Rb has an ionization energy of 4.18 eV.

For Tc, the ionization energy is 7.12 eV.